Calculated properties

hexagonal WN₂ (tungsten dinitride) (P6̄m2), -2.4% biaxial strain in the (10-10) plane
functional: PET-OMAD-S (machine-learned potential)
volume: 9 Å³/atom
experiment: unstrained WN2 (R-3m): volume 13.18 Å³/atom (diffraction)

cubic Fe₂IrGa (F4̄3m)
functional: DFT (r2SCAN)
states at the Fermi level per eV per atom of its element (Fe 3d): 0.78
states at the Fermi level per eV per atom of its element (Ir 5d): 0.52
states at the Fermi level per eV per atom of its element (Ga 4s): 0.026
states at the Fermi level per eV per atom of its element (Ga 4p): 0.18

AuAsSe4 (C2/c)
functional: DFT (LDA)
calculated band gap: 0.5 eV

hexagonal TaMo₄ReS₁₂ (P6̄)
functional: hybrid DFT (HSE06)
calculated band gap: 1.1 eV

hexagonal Ba₁₀Ge₇O₃ (P6̄m2)
functional: DFT (r2SCAN)
nearest neighbours (Ge–Ge): 2.48 Å
nearest neighbours (Ba–O): 2.60 Å
nearest neighbours (Ba–Ge): 3.39 Å

monoclinic Ba₆RhI₃Br₂ (C2/m)
functional: r²SCAN+rVV10
formation energy: -1.5 eV/atom

Ag8Mn7PoF48 (P1)
functional: DFT (r2SCAN)
calculated band gap: 0.7 eV

tetragonal TbNi₉In₂ (P4/mbm)
functional: DFT (r2SCAN)
volume: 13 Å³/atom

rhombohedral BaSrTeSe (R3m)
functional: r²SCAN+rVV10
mean phonon frequency (Ba): 87 cm-1
mean phonon frequency (Sr): 107 cm-1
mean phonon frequency (Te): 90 cm-1
mean phonon frequency (Se): 110 cm-1

orthorhombic Cs₂Pu₂Cl₇ (Cmmm)
functional: r²SCAN+U
site moments (Pu): 5.18 μB

monoclinic C₂₁H₁₇NO (P2₁)
functional: r²SCAN+rVV10
energy above hull: 156 meV/atom
cohesive energy: 5.29 eV/atom
density: 1.39 g/cm³

V₅SiB₂ T2 phase
functional: DFT (r2SCAN)
spin polarisation of the current, negative for the minority spin: 0.00 %
lowest plasma frequency of any direction: 2.94 eV
highest plasma frequency of any direction: 3.23 eV
resistivity times mean free path: 17.1 10⁻¹⁶ Ω m²
resistivity times mean free path, along the best axis: 15.8 10⁻¹⁶ Ω m²
resistivity times mean free path, along the worst axis: 17.8 10⁻¹⁶ Ω m²